With r2SCAN+rVV10, we obtain for tetragonal Ti4SnGeAs2Te4 [I-42m] a volume of 20.3 A^3/atom.

With MS-PBEl, we obtain for BaAs2B2O7 [R32] a volume of 13.3 A^3/atom.

Calculations on tetragonal CdZn3Se4 [P-4m2] with SCAN+rVV10 yield a volume of 23.8 A^3/atom.

With vdW-DF2, we obtain for rhombohedral Y3Hg2Al7 [R-3m] a volume of 21.6 A^3/atom.

With DFT-PBEsol, we obtain for hexagonal SrCoNi4 [P-6m2] a volume of 13.9 A^3/atom.

With DFT-r2SCAN, we obtain for orthorhombic Li2SnTeO6 [Pnn2] a volume of 10.9 A^3/atom. In experiments on it, the volume is 10.89 Å³/atom (diffraction).

Calculations on AgPF6 [Fm-3m] with DFT (LDA) yield a volume of 15.5 A^3/atom.

With DFT-PBEsol, we obtain for La6BiPSe4 [C2/m] a volume of 28.5 A^3/atom.